Computed values

VTe4I (P-1); r²SCAN+rVV10; mean atomic volume: 31.4 Å3/atom
NaK5P2 (P3m1); PET-OMat-S (machine-learned potential); mean atomic volume: 34.6 Å3/atom
Ca2IrO4 (Pbca); r2SCAN; mean atomic volume: 12.6 Å3/atom; vs measured: Ca2IrO4 (P-62m): volume 11.70 Å³/atom (diffraction)
Ba8Rh3O (R-3m); r²SCAN+rVV10; mean atomic volume: 39.6 Å3/atom